Computed values

| formula | space group | method | formation energy [eV per atom] | experimental value |
|---|---|---|---|---|
| monoclinic Ni4MgNa3O8 | C2/m, #12 | r2SCAN meta-GGA | -1.5 | - |
| cubic Ni9Mn4Ge3 | Pm-3m, #221 | r2SCAN+rVV10 | -0.2 | - |
| monoclinic Ir2RhNi9 | C2/m, #12 | r2SCAN meta-GGA | 0.0 | - |
| scheelite-type MoBaO4 | - | DFT-LDA | -2.9 | formation enthalpy = -1550 kJ/mol (scheelite, tetragonal, powder, 298.15 K, solution calorimetry) |
| tetragonal Ir2BaAs2 | I4/mmm, #139 | DFT (PBE) | -0.6 | - |
| trigonal Mg3Li6N4 | P3m1, #156 | r2SCAN meta-GGA | -0.7 | - |
| Li6Mn5O12 | C2/m | r2SCAN+U | -2.1 | - |
| orthorhombic Au2RbAs | Pnma, #62 | r2SCAN meta-GGA | -0.4 | - |
| tetragonal HfMgF6 | P4/mmm, #123 | PBE0 | -3.8 | - |
| CO2 phase I | - | DFT (PBEsol) | -1.3 | - |
| tetragonal Al2AgPSe2 | I-4m2, #119 | r2SCAN+rVV10 | -0.7 | - |
| Ta3Te2 | P4/nmm | r2SCAN+rVV10 | -0.2 | - |